{"compound": "GaY6As2Se3", "space_group": "C2/m, No. 12", "method": "r²SCAN", "E above hull [meV per atom]": 16, "cohesive energy Ec [eV atom⁻¹]": 5.20, "DOS at the Fermi level [per eV per atom]": 0.26, "bare Sommerfeld coefficient [mJ/(mol K²)]": 7.4, "ρ_calc [g/cc]": 5.55}
{"compound": "C16H12FeN6S4", "space_group": "P21/c, No. 14", "method": "r2SCAN+rVV10", "E above hull [meV per atom]": 243, "cohesive energy Ec [eV atom⁻¹]": 5.03, "DOS at the Fermi level [per eV per atom]": 0.13, "bare Sommerfeld coefficient [mJ/(mol K²)]": 12.5, "ρ_calc [g/cc]": 1.67}
{"compound": "Sc2ZrRh5B2", "space_group": "P4/mbm", "method": "r²SCAN", "E above hull [meV per atom]": 39, "cohesive energy Ec [eV atom⁻¹]": 6.24, "DOS at the Fermi level [per eV per atom]": 0.20, "bare Sommerfeld coefficient [mJ/(mol K²)]": 4.7, "ρ_calc [g/cc]": 8.48}
{"compound": "Sr2Rh5Zn5", "space_group": "Pmmm", "method": "r²SCAN", "E above hull [meV per atom]": 4, "cohesive energy Ec [eV atom⁻¹]": 3.61, "DOS at the Fermi level [per eV per atom]": 0.41, "bare Sommerfeld coefficient [mJ/(mol K²)]": 11.6, "ρ_calc [g/cc]": 8.09}
{"compound": "intermetallic Zr4CoAl", "space_group": "P4/mcc, No. 124", "method": "r²SCAN", "E above hull [meV per atom]": 72, "cohesive energy Ec [eV atom⁻¹]": 5.42, "DOS at the Fermi level [per eV per atom]": 1.10, "bare Sommerfeld coefficient [mJ/(mol K²)]": 15.48, "ρ_calc [g/cc]": 6.31}
{"compound": "GdIrGe2 (gadolinium iridium germanide)", "space_group": "Immm, No. 71", "method": "r²SCAN", "E above hull [meV per atom]": 0.0, "cohesive energy Ec [eV atom⁻¹]": 5.57, "DOS at the Fermi level [per eV per atom]": 0.30, "bare Sommerfeld coefficient [mJ/(mol K²)]": 2.84, "ρ_calc [g/cc]": 10.71, "ΔHf (incl. SOC) [eV atom⁻¹]": -0.844}
{"compound": "K5Ce2(SO4)6·H2O", "space_group": "Cc, No. 9", "method": "r2SCAN+U", "E above hull [meV per atom]": 0.0, "DOS at the Fermi level [per eV per atom]": 0.27, "bare Sommerfeld coefficient [mJ/(mol K²)]": 25.6, "ρ_calc [g/cc]": 3.18}
{"compound": "CuPd3O6 (copper palladium oxide)", "space_group": "R3, No. 146", "method": "r²SCAN", "E above hull [meV per atom]": 109, "cohesive energy Ec [eV atom⁻¹]": 3.79, "DOS at the Fermi level [per eV per atom]": 0.37, "bare Sommerfeld coefficient [mJ/(mol K²)]": 8.8, "ρ_calc [g/cc]": 7.33}
{"compound": "Sr3ScNb2O9 (strontium scandium niobium oxide)", "space_group": "P-3m1, No. 164", "method": "r²SCAN", "E above hull [meV per atom]": 21, "cohesive energy Ec [eV atom⁻¹]": 6.48, "DOS at the Fermi level [per eV per atom]": 0.23, "bare Sommerfeld coefficient [mJ/(mol K²)]": 8.0, "ρ_calc [g/cc]": 5.34}
{"compound": "Rb2Ni2ZrSe4", "space_group": "P-1", "method": "r²SCAN", "E above hull [meV per atom]": 55, "cohesive energy Ec [eV atom⁻¹]": 4.05, "DOS at the Fermi level [per eV per atom]": 0.05, "bare Sommerfeld coefficient [mJ/(mol K²)]": 0.99, "ρ_calc [g/cc]": 5.30}
{"compound": "intermetallic Ag2AuBi", "space_group": "P4/mmm, No. 123", "method": "r²SCAN", "E above hull [meV per atom]": 125, "cohesive energy Ec [eV atom⁻¹]": 2.79, "DOS at the Fermi level [per eV per atom]": 0.30, "bare Sommerfeld coefficient [mJ/(mol K²)]": 2.80, "ρ_calc [g/cc]": 12.64, "ΔHf (incl. SOC) [eV atom⁻¹]": 0.119}
{"compound": "intermetallic SrMg2Ag2", "space_group": "I4/mmm, No. 139", "method": "r²SCAN", "E above hull [meV per atom]": 56, "cohesive energy Ec [eV atom⁻¹]": 2.36, "DOS at the Fermi level [per eV per atom]": 0.52, "bare Sommerfeld coefficient [mJ/(mol K²)]": 6.10, "ρ_calc [g/cc]": 4.64}
{"compound": "Ag4GeP10", "space_group": "R3m, No. 160", "method": "r²SCAN", "E above hull [meV per atom]": 32, "cohesive energy Ec [eV atom⁻¹]": 3.31, "DOS at the Fermi level [per eV per atom]": 0.06, "bare Sommerfeld coefficient [mJ/(mol K²)]": 2.1, "ρ_calc [g/cc]": 4.57}
{"compound": "Tb5Rh4Ge10 (terbium rhodium germanide)", "space_group": "P4/mbm, No. 127", "method": "r²SCAN", "E above hull [meV per atom]": 4, "DOS at the Fermi level [per eV per atom]": 0.35, "bare Sommerfeld coefficient [mJ/(mol K²)]": 15.8, "ρ_calc [g/cc]": 8.85}
{"compound": "FeCo2Ir", "space_group": "P4/mmm", "method": "r²SCAN", "E above hull [meV per atom]": 40, "cohesive energy Ec [eV atom⁻¹]": 5.39, "DOS at the Fermi level [per eV per atom]": 0.66, "bare Sommerfeld coefficient [mJ/(mol K²)]": 6.20, "ρ_calc [g/cc]": 12.27, "ΔHf (incl. SOC) [eV atom⁻¹]": -0.077}
{"compound": "intermetallic Nb2MnRh5", "space_group": "Pbam, No. 55", "method": "r²SCAN", "E above hull [meV per atom]": 0.0, "cohesive energy Ec [eV atom⁻¹]": 5.95, "DOS at the Fermi level [per eV per atom]": 0.46, "bare Sommerfeld coefficient [mJ/(mol K²)]": 8.72, "ρ_calc [g/cc]": 10.71}
{"compound": "Ba2Pd3As3", "space_group": "Immm", "method": "r²SCAN", "E above hull [meV per atom]": 0.0, "cohesive energy Ec [eV atom⁻¹]": 4.06, "DOS at the Fermi level [per eV per atom]": 0.33, "bare Sommerfeld coefficient [mJ/(mol K²)]": 6.24, "ρ_calc [g/cc]": 7.45}
{"compound": "intermetallic ZrAuIn2", "space_group": "P4/mmm, No. 123", "method": "r²SCAN", "E above hull [meV per atom]": 39, "cohesive energy Ec [eV atom⁻¹]": 3.93, "DOS at the Fermi level [per eV per atom]": 0.39, "bare Sommerfeld coefficient [mJ/(mol K²)]": 3.72, "ρ_calc [g/cc]": 10.45, "ΔHf (incl. SOC) [eV atom⁻¹]": -0.459}
{"compound": "LiNiUS3 (lithium nickel uranium sulfide)", "space_group": "P21/m, No. 11", "method": "r²SCAN", "E above hull [meV per atom]": 36, "cohesive energy Ec [eV atom⁻¹]": 4.78, "DOS at the Fermi level [per eV per atom]": 0.27, "bare Sommerfeld coefficient [mJ/(mol K²)]": 3.84, "ρ_calc [g/cc]": 5.94, "ΔHf (incl. SOC) [eV atom⁻¹]": -1.359}
{"compound": "La2Ni4AlSi (lanthanum nickel aluminum silicide)", "space_group": "P-3m1, No. 164", "method": "r²SCAN", "E above hull [meV per atom]": 25, "cohesive energy Ec [eV atom⁻¹]": 4.90, "DOS at the Fermi level [per eV per atom]": 0.74, "bare Sommerfeld coefficient [mJ/(mol K²)]": 14.00, "ρ_calc [g/cc]": 6.56}
{"compound": "Sc3Te2S2", "space_group": "C2/m, No. 12", "method": "r²SCAN", "E above hull [meV per atom]": 51, "cohesive energy Ec [eV atom⁻¹]": 5.01, "DOS at the Fermi level [per eV per atom]": 0.30, "bare Sommerfeld coefficient [mJ/(mol K²)]": 4.90, "ρ_calc [g/cc]": 4.52, "ΔHf (incl. SOC) [eV atom⁻¹]": -1.790}
{"compound": "UAsS", "space_group": "P4/nmm, No. 129", "method": "r²SCAN", "E above hull [meV per atom]": 0.0, "cohesive energy Ec [eV atom⁻¹]": 5.25, "DOS at the Fermi level [per eV per atom]": 0.53, "bare Sommerfeld coefficient [mJ/(mol K²)]": 3.78, "ρ_calc [g/cc]": 8.91, "ΔHf (incl. SOC) [eV atom⁻¹]": -1.466, "observed": "Sommerfeld coefficient = 21.99 mJ/(mol K²) (at a low temperature, from the heat capacity, on a single crystal), density = 9.326 g/cm³ (PbFCl type, X-ray diffraction)"}
{"compound": "Sn3AsSe6", "space_group": "P21/m", "method": "r2SCAN+rVV10", "E above hull [meV per atom]": 72, "cohesive energy Ec [eV atom⁻¹]": 3.29, "DOS at the Fermi level [per eV per atom]": 0.32, "bare Sommerfeld coefficient [mJ/(mol K²)]": 7.5, "ρ_calc [g/cc]": 5.79, "ΔHf (incl. SOC) [eV atom⁻¹]": -0.322}
{"compound": "Ru4AlSi3 (ruthenium aluminum silicide)", "space_group": "I4/mmm, No. 139", "method": "r²SCAN", "E above hull [meV per atom]": 5, "cohesive energy Ec [eV atom⁻¹]": 6.08, "DOS at the Fermi level [per eV per atom]": 0.17, "bare Sommerfeld coefficient [mJ/(mol K²)]": 3.20, "ρ_calc [g/cc]": 8.59}
{"compound": "intermetallic Zr2Ir2Sn", "space_group": "P4/mbm, No. 127", "method": "r²SCAN", "E above hull [meV per atom]": 62, "cohesive energy Ec [eV atom⁻¹]": 6.60, "DOS at the Fermi level [per eV per atom]": 0.21, "bare Sommerfeld coefficient [mJ/(mol K²)]": 2.45, "ρ_calc [g/cc]": 11.99, "ΔHf (incl. SOC) [eV atom⁻¹]": -0.814}
{"compound": "Li3ScU2S6", "space_group": "C2/m", "method": "r²SCAN", "E above hull [meV per atom]": 45, "cohesive energy Ec [eV atom⁻¹]": 4.93, "DOS at the Fermi level [per eV per atom]": 0.12, "bare Sommerfeld coefficient [mJ/(mol K²)]": 3.5, "ρ_calc [g/cc]": 4.98, "ΔHf (incl. SOC) [eV atom⁻¹]": -1.804}
{"compound": "intermetallic PdPt8Cu2", "space_group": "C2/m, No. 12", "method": "r²SCAN", "E above hull [meV per atom]": 28, "cohesive energy Ec [eV atom⁻¹]": 5.30, "DOS at the Fermi level [per eV per atom]": 1.14, "bare Sommerfeld coefficient [mJ/(mol K²)]": 29.5, "ρ_calc [g/cc]": 18.52, "ΔHf (incl. SOC) [eV atom⁻¹]": -0.082}
{"compound": "SrPdRuO6 (strontium palladium ruthenium oxide)", "space_group": "P312, No. 149", "method": "r²SCAN", "E above hull [meV per atom]": 42, "cohesive energy Ec [eV atom⁻¹]": 4.58, "DOS at the Fermi level [per eV per atom]": 0.32, "bare Sommerfeld coefficient [mJ/(mol K²)]": 6.75, "ρ_calc [g/cc]": 5.24}
{"compound": "intermetallic La2Mg16Zn", "space_group": "R3m, No. 160", "method": "r²SCAN", "E above hull [meV per atom]": 24, "cohesive energy Ec [eV atom⁻¹]": 2.02, "DOS at the Fermi level [per eV per atom]": 0.40, "bare Sommerfeld coefficient [mJ/(mol K²)]": 18.1, "ρ_calc [g/cc]": 2.64}
{"compound": "intermetallic Zr2Co3Ga", "space_group": "P63/mmc, No. 194", "method": "r²SCAN", "E above hull [meV per atom]": 44, "cohesive energy Ec [eV atom⁻¹]": 5.08, "DOS at the Fermi level [per eV per atom]": 0.49, "bare Sommerfeld coefficient [mJ/(mol K²)]": 6.90, "ρ_calc [g/cc]": 8.08}
{"compound": "intermetallic YNbSn", "space_group": "P4/nmm, No. 129", "method": "r²SCAN", "E above hull [meV per atom]": 49, "cohesive energy Ec [eV atom⁻¹]": 5.15, "DOS at the Fermi level [per eV per atom]": 0.40, "bare Sommerfeld coefficient [mJ/(mol K²)]": 2.85, "ρ_calc [g/cc]": 6.93, "ΔHf (incl. SOC) [eV atom⁻¹]": -0.549}
{"compound": "BaIrZn2", "space_group": "Cmcm", "method": "r²SCAN", "E above hull [meV per atom]": 51, "cohesive energy Ec [eV atom⁻¹]": 3.36, "DOS at the Fermi level [per eV per atom]": 0.66, "bare Sommerfeld coefficient [mJ/(mol K²)]": 6.20, "ρ_calc [g/cc]": 8.30, "ΔHf (incl. SOC) [eV atom⁻¹]": -0.316}